Simulation summary

Compound & Space group & Case & Theory & Remark & Result & experiment \\
\hline
YAg5 & F-43m & - & BLYP & - & lowest optical phonon at the zone centre (negative if imaginary) 27.60 cm⁻¹ & - \\
ScNbCo$_{4}$ & #216 & biaxially strained by +1% in the (110) plane & HSE06 & - & lowest optical phonon at the zone centre (negative if imaginary) 42.52 cm⁻¹ & - \\
VRh$_{2}$Ni & #123 & - & SevenNet-l3i5 (machine-learned potential) & - & lowest optical phonon at the zone centre (negative if imaginary) 76.95 cm⁻¹ & - \\
LaZrCu$_{2}$Ga$_{2}$ & #187 & - & PBEsol & - & lowest optical phonon at the zone centre (negative if imaginary) 72.76 cm⁻¹; resistivity from phonons at 300 K (in the basal plane) 91.66 μΩ cm; resistivity from phonons at 300 K (along c) 209.5 μΩ cm; electron-phonon coupling constant λ 0.865; electrons' mean free path at 300 K 2.608 nm & - \\
Co$_{2}$AgAl & #156 & [1$\bar{1}$00] axis strained uniaxially by +1% & r2SCAN & - & lowest optical phonon at the zone centre (negative if imaginary) 68.77 cm⁻¹ & - \\
ordered Ga$_{0.5}$Al$_{0.5}$S & #62 & - & PBEsol & - & lowest optical phonon at the zone centre (negative if imaginary) 42.51 cm⁻¹; mean electronic relative permittivity 8.979; mean lattice thermal conductivity at 300 K 2.302 W/(m K); mean lattice thermal conductivity at 300 K with a single isotope of each element 2.313 W/(m K); long-wavelength refractive index (mean over directions) 2.996 & - \\
Ca$_{2}$CuO$_{2}$I & #166 & - & PET-OMAD-S+D3(BJ) (machine-learned potential) & - & lowest optical phonon at the zone centre (negative if imaginary) 69.60 cm⁻¹; mean lattice thermal conductivity at 300 K 4.420 W/(m K); lattice thermal conductivity across the c axis at 300 K 4.845 W/(m K); lattice thermal conductivity along the c axis at 300 K 3.568 W/(m K); mean lattice thermal conductivity at 300 K with a single isotope of each element 4.454 W/(m K) & - \\
LaAuZnSb2 & P3m1 & - & PBEsol & - & lowest optical phonon at the zone centre (negative if imaginary) 55.88 cm⁻¹ & - \\
ZrNiCuSi2 & I-4m2 & - & PBEsol & - & lowest optical phonon at the zone centre (negative if imaginary) 165.3 cm⁻¹ & - \\
Pd$_{5}$CuIn$_{4}$ & #123 & - & PET-OMat-S (machine-learned potential) & - & lowest optical phonon at the zone centre (negative if imaginary) 42.60 cm⁻¹ & - \\
TiMnRhSn & #216 & at the lattice parameters of TiMnCoSn & MACE-MPA-0 (machine-learned potential) & - & lowest optical phonon at the zone centre (negative if imaginary) 209.3 cm⁻¹ & - \\
ordered InSe$_{0.75}$S$_{0.25}$ & #160 & - & HSE06+D3(BJ) & - & lowest optical phonon at the zone centre (negative if imaginary) 22.90 cm⁻¹ & - \\
ordered Cs$_{0.2}$K$_{0.8}$H & #12 & -1.5% biaxial (001) strain at constant perpendicular cell length & r2SCAN & - & lowest optical phonon at the zone centre (negative if imaginary) 46.41 cm⁻¹; mean electronic relative permittivity 2.694; long-wavelength refractive index (mean over directions) 1.641 & - \\
InAl$_{3}$N$_{3}$As & #160 & biaxially strained by -0.75% in the (0001) plane & MACE-MPA-0 (machine-learned potential) & - & lowest optical phonon at the zone centre (negative if imaginary) 65.63 cm⁻¹ & - \\
Pd$_{2}$CuSn$_{4}$ & #166 & - & HSE06 & - & lowest optical phonon at the zone centre (negative if imaginary) 51.40 cm⁻¹ & - \\
EuFCl & P4/nmm & - & r2SCAN & - & lowest optical phonon at the zone centre (negative if imaginary) 81.76 cm⁻¹ & - \\
LiBeP & #216 & - & LDA & - & lowest optical phonon at the zone centre (negative if imaginary) 455.6 cm⁻¹ & - \\
Sr$_{4}$AgAs & #10 & - & rVV10 & - & lowest optical phonon at the zone centre (negative if imaginary) 37.06 cm⁻¹ & - \\
AgCuZnSiSe$_{4}$ & #82 & - & PET-OMat-S (machine-learned potential) & - & lowest optical phonon at the zone centre (negative if imaginary) 41.07 cm⁻¹; mean lattice thermal conductivity at 300 K 1.256 W/(m K); lattice thermal conductivity across the c axis at 300 K 1.245 W/(m K); lattice thermal conductivity along the c axis at 300 K 1.278 W/(m K); mean lattice thermal conductivity at 300 K with a single isotope of each element 1.262 W/(m K) & - \\
AgCuZnGeTe$_{4}$ & #82 & - & PET-MAD-S 1.6 (machine-learned potential) & - & lowest optical phonon at the zone centre (negative if imaginary) 47.00 cm⁻¹; mean lattice thermal conductivity at 300 K 4.189 W/(m K); lattice thermal conductivity across the c axis at 300 K 4.407 W/(m K); lattice thermal conductivity along the c axis at 300 K 3.755 W/(m K); mean lattice thermal conductivity at 300 K with a single isotope of each element 4.246 W/(m K) & - \\
GdCuOSe & #129 & - & r2SCAN & - & lowest optical phonon at the zone centre (negative if imaginary) 55.27 cm⁻¹ & - \\
1T-SnSe2 & P-3m1 & +3% uniaxial strain along [11-20] & PET-OMat-S+D3(BJ) (machine-learned potential) & doubtful: it relaxed to a cell whose proportions differ from the given one's by over 8% & lowest optical phonon at the zone centre (negative if imaginary) 126.5 cm⁻¹; mean lattice thermal conductivity at 300 K 4.823 W/(m K); lattice thermal conductivity across the c axis at 300 K 6.639 W/(m K); lattice thermal conductivity along the c axis at 300 K 1.190 W/(m K); mean lattice thermal conductivity at 300 K with a single isotope of each element 4.909 W/(m K) & unstrained SnSe2 (P-3m1): thermal conductivity = 0.9 W/(m K) (single crystal, along c, 300 K, laser flash), thermal conductivity = 6.9 W/(m K) (single crystal, in the basal plane, 300 K, laser flash) \\
Cd3SSe2 & Cmc21 & - & PBEsol & - & lowest optical phonon at the zone centre (negative if imaginary) 35.37 cm⁻¹; mean lattice thermal conductivity at 300 K 7.278 W/(m K); mean lattice thermal conductivity at 300 K with a single isotope of each element 7.457 W/(m K) & - \\
YBiSbInO$_{6}$ & #146 & at 2 gigapascals & PBEsol & - & lowest optical phonon at the zone centre (negative if imaginary) 88.21 cm⁻¹; mean electronic relative permittivity 5.638; long-wavelength refractive index (mean over directions) 2.375; birefringence (extraordinary less ordinary index) -0.098 & - \\
L11 PtCu & #166 & - & r2SCAN & - & lowest optical phonon at the zone centre (negative if imaginary) 112.0 cm⁻¹ & - \\
In2AlGa3N6 & P1 & - & r2SCAN & - & lowest optical phonon at the zone centre (negative if imaginary) 109.1 cm⁻¹; mean electronic relative permittivity 5.938; long-wavelength refractive index (mean over directions) 2.437 & - \\
SrPtCuZn & #160 & - & HSE06 & - & lowest optical phonon at the zone centre (negative if imaginary) 68.96 cm⁻¹ & - \\
Sn$_{2}$Cd$_{3}$S$_{2}$Te$_{3}$ & #166 & - & r2SCAN & doubtful: the cell's symmetry or starting geometry may have kept it from a lower structure & lowest optical phonon at the zone centre (negative if imaginary) -36.86 cm⁻¹ & - \\
HfNb$_{2}$C$_{3}$ & #164 & - & PBEsol & - & lowest optical phonon at the zone centre (negative if imaginary) 129.4 cm⁻¹; resistivity from phonons at 300 K (in the basal plane) 21.43 μΩ cm; resistivity from phonons at 300 K (along c) 22.28 μΩ cm; electron-phonon coupling constant λ 0.579; electrons' mean free path at 300 K 5.508 nm & - \\
In$_{3}$PSb$_{2}$ & #119 & - & PET-MAD-S 1.6 (machine-learned potential) & - & lowest optical phonon at the zone centre (negative if imaginary) 42.67 cm⁻¹; mean lattice thermal conductivity at 300 K 11.22 W/(m K); lattice thermal conductivity across the c axis at 300 K 12.33 W/(m K); lattice thermal conductivity along the c axis at 300 K 8.992 W/(m K); mean lattice thermal conductivity at 300 K with a single isotope of each element 11.27 W/(m K) & - \\
Zn$_{2}$SnSeS$_{3}$ & #8 & - & PBEsol & - & lowest optical phonon at the zone centre (negative if imaginary) 83.36 cm⁻¹; mean electronic relative permittivity 7.138; long-wavelength refractive index (mean over directions) 2.672 & - \\
Y2In2S & R-3m & +2% biaxial strain in the (0001) plane, other dimensions held & PET-MAD-S 1.6 (machine-learned potential) & - & lowest optical phonon at the zone centre (negative if imaginary) 38.58 cm⁻¹ & - \\